Computed values

- CoFe$_{3}$In$_{3}$O$_{10}$ [R3m, No. 160]: r²SCAN+U gain of a spin spiral over the lowest collinear order 5.7 meV per magnetic atom, twist of the spin spiral 387 ° per nm, period of the spin spiral 9 Å
- CsLi$_{2}$Cu$_{2}$Br$_{6}$ [C2/m, No. 12]: r²SCAN+U+rVV10 field gradient Vzz (Cs) 6.05 ×10²¹ V/m², field gradient's asymmetry (Cs) 0.72, quadrupole coupling size (Cs) 0.502 MHz, highest NQR line (Cs) 0.102 MHz, field gradient Vzz (Li) 0.03 ×10²¹ V/m², field gradient Vzz (Cu) -8.74 ×10²¹ V/m²
- B-Nb2O5 [C2/c]: sX-LDA calculated smallest direct gap 4.071 eV; vs experiment: Nb2O5 (orthorhombic T-phase, Pbam): band gap = 3.42 eV (powder, UV-vis spectroscopy)
- Ca$_{2}$Ni$_{2}$Al$_{3}$ [C2/m, No. 12]: DFT-r2SCAN bulk modulus 71 GPa
- Hf$_{6}$RhSe$_{2}$ [P$\bar{6}$2m, No. 189]: DFT-r2SCAN field gradient Vzz (Rh) 12.9 ×10²¹ V/m², field gradient's asymmetry (Rh) 0.00, field gradient Vzz (Se) -6.50 ×10²¹ V/m², field gradient's asymmetry (Se) 0.00
- TiV$_{2}$Mn$_{3}$ [P4/mmm, No. 123]: DFT-r2SCAN (remark: metallic, and in good metals electrons carry most of the heat) bulk over shear modulus 0.74, longitudinal sound speed 4.98 km/s, transverse sound speed 3.46 km/s, mean sound speed 3.76 km/s, Debye temperature 473 K, minimum lattice thermal conductivity 1.2 W/(m K)
- SrTiO3 [P4mm], Sm on Sr's site, in the growth that favours it most: r²SCAN with HSE06 band edges (remark: By its imaginary polar vibration the perfect crystal would distort at 0 K, and these numbers are for the undistorted form) formation energy with Fermi level in mid gap -1.64 eV
- Al4GaPAs4 [R3m]: GFN1-xTB (tight binding) lowest optical phonon at the zone centre (negative if imaginary) 37.71 cm⁻¹